* Sr2Pd5Sb3 [Ibam]: r2SCAN distance between the nearest palladium and antimony atoms 2.60 Å, distance between the nearest strontium and palladium atoms 3.22 Å
* amorphous Hf54Al27Si19 oxide: r2SCAN (remark: a learned potential made the glass) static k value 11.980
* ZrEuS3 [Pnma], T/K = 300: r2SCAN lattice thermal conductivity κ_L 2.1 W/m·K, lattice thermal conductivity κ_l in the absence of isotopic disorder 2.1 W/m·K, κ_L at 100 nm grain size 1.6 W/m·K, lattice thermal diffusivity α_L 1.3 mm²/s, ρc_v 1.67 MJ/(m³ K), specific-heat-weighted anharmonic phonon linewidth in percent of frequency 2.8
* C4H12CoN2O6S2 [P21/c]: r²SCAN+rVV10 elastic stiffness constant C44 15.6 GPa, elastic stiffness constant C55 18.1 GPa, elastic stiffness constant C66 16.6 GPa, elastic stiffness constant C15 3.8 GPa, elastic stiffness constant C25 4.1 GPa, elastic stiffness constant C35 6.3 GPa
* GdB2C2 [P4/mbm]: r²SCAN, at 300 K with vibrations r2SCAN volume at 300 K including vibrational effects 10.58 A^3/atom
* Pd2Hf3N [Cmmm]: r2SCAN V_zz at the N nucleus 1.58 ×10²¹ V/m², EFG asymmetry (N) 0.50, N quadrupolar coupling magnitude 0.780 MHz, highest N NQR frequency 0.682 MHz
* Sc4Y3LaO12 [Pm], holes in the valence band: HSE06+SOC thermoelectric power (TEP) at 900 K with doping of 1e+18 per cubic centimetre 800 uV/K, thermoelectric power (TEP) at 900 K with doping of 1e+19 per cubic centimetre 602 uV/K, thermoelectric power (TEP) at 900 K with doping of 1e+20 per cubic centimetre 405 uV/K, thermoelectric power (TEP) at 900 K with doping of 1e+21 per cubic centimetre 216 uV/K
* monoclinic yttrium oxyhydroxide: r2SCAN average self-force constant of Y 253 N/m, average self-force constant of O 269 N/m, average self-force constant of H 285 N/m
* Sn2Ga3Ir6B2 [P-62m]: r2SCAN number of 5s electrons per tin atom in filled states 1.3, E_F-referenced center of mass of the occupied Sn 5s partial DOS -7.78 eV, number of 5p electrons per tin atom in filled states 2.4, E_F-referenced center of mass of the occupied Sn 5p partial DOS -3.71 eV, number of 2p electrons per boron atom in filled states 2.5, E_F-referenced center of mass of the occupied B 2p partial DOS -5.26 eV
* Ga4N3As [P3m1], -1.5% [1-100] uniaxial strain: r2SCAN length of lattice vector a 3.329 Å, lattice parameter c 11.30 Å, calculated density 6.003 g cm⁻³, ⟨d_NN⟩ 2.004 Å, minimum first-shell coordination distance d_min of As 2.293 Å, maximum distance from As to its first-shell neighbors 2.464 Å
* CdSn2F6·6H2O [P-1]: r²SCAN+rVV10 calculated lowest direct energy gap with spin–orbit effects 4.48 eV
* ZnCu2Nb [P4/mmm]: r2SCAN average Bader volume of Nb 15.1 Å^3, average Bader volume of Cu 13.5 Å^3, average Bader volume of Zn 12.3 Å^3
* titanite-type CaGe2O5 [C2/c], Al on Ge's site, site 4a at 0 0 0: r²SCAN with HSE06 band edges (remark: further charges may be stable) N_unpaired (q = 0) 1, N_unpaired (q = -1) 0.00
* tetragonal SrWO4(001) covered by spinel MgIn2S4(100): r²SCAN+rVV10 with HSE06 band edges valence band offset (MgIn2S4 relative to SrWO4) 1.61 eV, conduction band offset (MgIn2S4 relative to SrWO4) -1.62 eV
* inverse Heusler GaCoFe2: r²SCAN+DMFT at 600 K with a fixed double counting proportion of states on the magnetic ions at the poorer edge of the DMFT band gap, defined as 0 if the gap is absent or set by a broad band 0.00 %, mean persistent Fe moment (DMFT) 1.76 μ_B
* La2Rh2Ga [C2/c]: r2SCAN V_zz at the La nucleus 10.5 ×10²¹ V/m², EFG asymmetry (La) 0.92, La quadrupolar coupling magnitude 52.4 MHz, highest La NQR frequency 10.2 MHz, V_zz at the Rh nucleus 14.8 ×10²¹ V/m², EFG asymmetry (Rh) 0.52
* Sn2AuPdSr [P4/nmm], (100) surface plane, 4.7 Å thick: r²SCAN+SOC (remark: doubtful: it includes the strain energy of another functional's geometry) γ_surf 0.76 J/m²
* C4H7O3N [Pc]: r²SCAN+SOC valence-band spin splitting Δ_v 1 meV, SOC-induced conduction-band spin splitting 0.00 meV
* Ti2KCl6 [C2/m]: r²SCAN+U+rVV10 bandgap pressure coefficient α_P 31.8 meV/GPa, calculated change in band gap per unit volumetric strain -0.68 eV, calculated volume deformation potential of the minimum direct band gap -0.55 eV, volume scaling exponent of the magnetic moment 0.03, bulk modulus −V(∂P/∂V) 21.3 GPa
* Ti3CaO7 [Pnma]: r2SCAN highest LO frequency of the IR-active modes 1041 cm-1
* RhFr3Cl6 [C2/m]: HSE06 calculated band gap 3.58 eV
* Re2Rb4O9 [P1], start: r²SCAN: GW (G0W0 from r²SCAN) calculated band gap 5.29 eV
* a-Mg14.29Al28.57O57.14, substitutional Zr impurity at the Al site: HSE06 (remark: this method missed its lab check; a learned potential made the glass; only 3 of 6 sites gave a value) site-to-site standard deviation of the vertical transition level (-1 → 0) relative to the valence band maximum 0.30 eV
* KGeTaO5 [P-1]: r2SCAN atomic volume 13.4 A^3/atom; vs experiment: KGeTaO5 (Pna21): volume = 15.31 Å³/atom (diffraction)